* CaCs₂Cl₄ [I4/mmm]: a hybrid's calculation of manganese's light (HSE06 ΔSCF on r²SCAN+U's structure, scaled to measurement) energy of Mn²⁺'s emission 2.13 eV
* Cd₂Ag₂P₃S₉ [C2]: a hybrid's calculation of manganese's light (HSE06 ΔSCF on r²SCAN+U's structure, scaled to measurement) energy of Mn²⁺'s emission 1.61 eV